compound & symmetry & system & method & result & expt. \\
\hline
chalcopyrite copper indium disulfide (CuInS2) & I-42d, No. 122 & - & PET-OMAD-S (machine-learned potential) & lowest optical phonon at the zone centre (negative if imaginary) 65.13 cm⁻¹; mean linear thermal expansion coefficient at 300 K 5.513 10⁻⁶/K; mean Grüneisen parameter at 300 K 0.653; heat capacity at constant pressure at 300 K 92.04 J/(mol K); entropy at 298.15 K 136.60 J/(mol K) & - \\
InAlP2 & P3m1 & - & DFT (PBEsol) & lowest optical phonon at the zone centre (negative if imaginary) 71.81 cm⁻¹; mean linear thermal expansion coefficient at 300 K 3.350 10⁻⁶/K; thermal expansion coefficient across the c axis at 300 K 3.358 10⁻⁶/K; thermal expansion coefficient along the c axis at 300 K 3.335 10⁻⁶/K; mean Grüneisen parameter at 300 K 0.480; heat capacity at constant pressure at 300 K 87.04 J/(mol K) & - \\
Li3AsF6 & C2/m, No. 12 & - & r2SCAN+rVV10, harmonic, at constant volume & harmonic heat capacity at 298 K by r2SCAN 202 J/(mol K) & - \\
AlB2-type hafnium diboride (HfB2) & P6/mmm, No. 191 & - & DFT (PBEsol) & lowest optical phonon at the zone centre (negative if imaginary) 450.2 cm⁻¹; mean linear thermal expansion coefficient at 300 K 4.686 10⁻⁶/K; thermal expansion coefficient across the c axis at 300 K 3.953 10⁻⁶/K; thermal expansion coefficient along the c axis at 300 K 6.153 10⁻⁶/K; mean Grüneisen parameter at 300 K 1.358; heat capacity at constant pressure at 300 K 48.39 J/(mol K) & linear thermal expansion coefficient 6.3 10⁻⁶/K (hexagonal), linear thermal expansion coefficient 6.39 10⁻⁶/K (polycrystal, in the basal plane, 298 to 1023 K, high-temperature X-ray diffraction), linear thermal expansion coefficient 6.81 10⁻⁶/K (polycrystal, along c, 298 to 1023 K, high-temperature X-ray diffraction), heat capacity 11.89 cal/(mol K) (293 K) \\
TaSiSb & P4/nmm, No. 129 & element: Sb & PBEsol, harmonic, at constant volume & harmonic heat capacity at 298 K by PBEsol 68.1 J/(mol K) & - \\
Sc2InN3 & P3m1, No. 156 & - & DFT (PBEsol) & lowest optical phonon at the zone centre (negative if imaginary) 83.52 cm⁻¹; mean linear thermal expansion coefficient at 300 K 3.348 10⁻⁶/K; mean Grüneisen parameter at 300 K 0.671; heat capacity at constant pressure at 300 K 114.18 J/(mol K); entropy at 298.15 K 112.92 J/(mol K) & - \\
CuSrP & P63/mmc, No. 194 & - & PET-OMAD-S (machine-learned potential) & lowest optical phonon at the zone centre (negative if imaginary) 95.48 cm⁻¹; mean linear thermal expansion coefficient at 300 K 9.922 10⁻⁶/K; mean Grüneisen parameter at 300 K 1.009; heat capacity at constant pressure at 300 K 71.01 J/(mol K); entropy at 298.15 K 100.32 J/(mol K) & - \\
antifluorite Rb2Te & Fm-3m & - & DFT (PBEsol) & mean linear thermal expansion coefficient at 300 K 28.05 10⁻⁶/K; mean Grüneisen parameter at 300 K 1.313; heat capacity at constant pressure at 300 K 76.65 J/(mol K); entropy at 298.15 K 166.95 J/(mol K) & - \\